compound & space group & case & functional & remark & result & observed \\
\hline
V3Co2Ru6Zn & P-3m1 & - & DFT-r2SCAN & - & volume 13.1 Å³ per atom & - \\
CdZn3Se4 & #115 & fluorine-on-selenium substitution (F_{Se}), 2g site at (0, 0.5, 0.14) & r2SCAN+rVV10 with HSE06 band edges & further charges may be stable & zero phonon line (hole capture at charge -1) 1.27 eV; relaxation energy (hole capture at charge -1) 0.47 eV; mean phonon energy (hole capture at charge -1) 20 meV; lower bound on the Huang Rhys factor (hole capture at charge -1) 23.7; classical barrier to nonradiative capture (hole capture at charge -1) 0.35 eV; emission peak if radiative (hole capture at charge -1) 0.80 eV & - \\
NaInTe2 & #122 & temperature: 300, bands: hse06, carriers: electrons, doping: 19 & r2SCAN's bands fitted to HSE06's (with spin-orbit coupling) & - & band gap of the bands used, in HSE06 with spin-orbit coupling 1.92 eV & - \\
4H-carborundum & #186 & carbon-carbon pair (C_{i}–C_{Si}) & DFT-HSE06 & shallow levels aren't counted & highest stable charge 2 e; lowest stable charge -1 e & - \\
FrAcF4 & P4/mmm & - & DFT-r2SCAN & - & bulk modulus 50 GPa & - \\
Mg8Sn3Si & #221 & - & DFT-HSE06 & - & calculated least direct gap 0.34 eV; calculated band gap with spin-orbit coupling 0.20 eV; calculated least direct gap with spin-orbit coupling 0.20 eV & - \\
K2SO3 & P-3m1 & - & DFT-r2SCAN & - & mean electron mass 2.30 electron masses & - \\
TlInCl2 & P4mm & - & r2SCAN+rVV10 & - & energy of formation -1.08 eV per atom & - \\
strontium metavanadate & #15 & holes & r2SCAN+SOC & The holes are so heavy that they may hop rather than move in bands, which the calculation assumes & highest power factor over relaxation time (300 K) 8.1 ×10¹⁰ W/(m K² s); highest power factor over relaxation time (600 K) 8.7 ×10¹⁰ W/(m K² s); highest power factor over relaxation time (900 K) 9.7 ×10¹⁰ W/(m K² s) & - \\
mercury hydroxyfluoride & #19 & conduction-band electrons & r2SCAN+SOC & - & Seebeck coefficient at 600 K (doping 1e+18 per cm³) -519 μV/K; Seebeck coefficient at 600 K (doping 1e+19 per cm³) -322 μV/K; Seebeck coefficient at 600 K (doping 1e+20 per cm³) -142 μV/K & - \\
ZrNI on Mo0.75W0.25S2 & - & - & r2SCAN+rVV10 & - & binding energy 16.56 meV/Å²; spacing 3.562 Å; interface dipole -0.11 eV & - \\
Y8Ge3Se3S & #166 & - & r2SCAN+rVV10 & - & field gradient Vzz (Ge) 1.87 ×10²¹ V/m²; field gradient's asymmetry (Ge) 0.68; quadrupole coupling size (Ge) 8.87 MHz; highest NQR line (Ge) 1.42 MHz; field gradient Vzz (Se) -3.59 ×10²¹ V/m²; field gradient's asymmetry (Se) 0.42 & - \\
AgCuHgGeS4 & I-4 & - & DFT-r2SCAN & - & elastic constant (C11) 89.3 GPa; elastic constant (C12) 61.5 GPa; elastic constant (C13) 59.2 GPa; elastic constant (C33) 81.2 GPa; elastic constant (C44) 28.7 GPa; elastic constant (C66) 32.3 GPa & - \\
Ba2HfOsO6 & Fm-3m & - & DFT-PBEsol & - & net moment 0.20 μB per atom & - \\
D03 triiron silicide & - & - & DFT-r2SCAN & - & strongest Raman line 243 cm-1 & - \\
SrCa5Mg6 & #65 & - & DFT-r2SCAN & - & width of hyperbolic range 0.00 eV; mean interband ε2 from 800 to 2500 nm 9.0 & - \\
SrNiCuSi & #187 & - & DFT-r2SCAN & - & width of hyperbolic range 0.47 eV; mean interband ε2 from 800 to 2500 nm 18 & - \\
CuBe2F6 & #15 & - & r2SCAN+U & - & electrons per atom (filled shells, Cu 3d) 9.1; band centre from the valence band top (filled shells, Cu 3d) -2.56 eV; electrons per atom (filled shells, F 2p) 5.6; band centre from the valence band top (filled shells, F 2p) -2.95 eV & - \\
BaSn0.2Zr0.8(PO4)2 & #12 & randomly mixed alloy & DFT-HSE06 & - & calculated band gap with spin-orbit coupling 6.24 eV; calculated least direct gap 6.28 eV; calculated gap bowing -0.67 eV & - \\
Sc3Ni2Zn3 & #189 & (11-21) facet, outermost layer Zn, subsurface 2 Ni and, on the other side, outermost layer Sc, subsurface 2 Zn & DFT-r2SCAN & - & mean surface energy 1.38 J/m²; mean tensile surface stress averaged over directions 0.3 N/m & - \\
Mg2CdZnS4 & #121 & - & DFT-r2SCAN & signs depend on the cell's orientation & Pockels coefficient (r63) 1.37 pm/V; Pockels coefficient (r41) 1.18 pm/V & - \\
amorphous Sn0.44Si0.29Zn0.15In0.12O1.79 & - & - & r2SCAN+rVV10 & a learned potential made the glass & harmonic heat capacity (500 K) 0.533 J/(g K); harmonic heat capacity (600 K) 0.555 J/(g K) & - \\
WMoS4 & #35 & molybdenum vacancy (V_{Mo}) & DFT-HSE06 & further charges may be stable & transition level below conduction band (0/-1) 1.13 eV; transition level above valence band (-1/-2) 0.84 eV; transition level below conduction band (-1/-2) 0.69 eV; transition level above valence band (-2/-3) 1.41 eV; transition level below conduction band (-2/-3) 0.12 eV & - \\
Ba2MnF6 & #139 & - & r2SCAN+U & - & bulk modulus 60 GPa & - \\
CN & #58 & (010) in-plane biaxial strain of -4.5% & PET-OMat-S (machine-learned potential) & without LO-TO splitting & top optical phonon 1452 cm⁻¹ & unstrained CN (Pbca): highest zone-centre phonon 2340 cm⁻¹ (20 K, Raman spectroscopy) \\
Sc2O2Se & #70 & - & DFT-HSE06 & - & calculated band gap 2.96 eV & - \\
BaCa3S4 & P4/mmm & at 2 GPa & DSH & - & calculated band gap 3.87 eV & - \\
Rb3CuS2 & #167 & - & r2SCAN+rVV10 & - & energy above hull 0.0 meV/atom; cohesive energy 3.19 eV/atom; density 3.17 g/cm³ & - \\
Cs2CuF6 & #139 & - & DFT-r2SCAN & - & energy above hull 0.0 meV/atom; cohesive energy 3.39 eV/atom; density 4.14 g/cm³ & - \\
K2Ni3S4 & Fddd & holes & HSE06+SOC & - & Seebeck coefficient at 900 K (doping 1e+18 per cm³) 737 μV/K; Seebeck coefficient at 900 K (doping 1e+19 per cm³) 539 μV/K; Seebeck coefficient at 900 K (doping 1e+20 per cm³) 340 μV/K; Seebeck coefficient at 900 K (doping 1e+21 per cm³) 143 μV/K & - \\
IrCuAg & P4/nmm & - & DFT-r2SCAN & - & electrons per atom (filled shells, Ir 5d) 7.9; band centre from the Fermi level (filled shells, Ir 5d) -3.72 eV; electrons per atom (filled shells, Cu 3d) 9.7; band centre from the Fermi level (filled shells, Cu 3d) -2.68 eV; electrons per atom (filled shells, Ag 4d) 9.9; band centre from the Fermi level (filled shells, Ag 4d) -4.99 eV & - \\
CsPrO2 & #194 & - & DFT-r2SCAN & - & energy of formation -2.71 eV per atom & - \\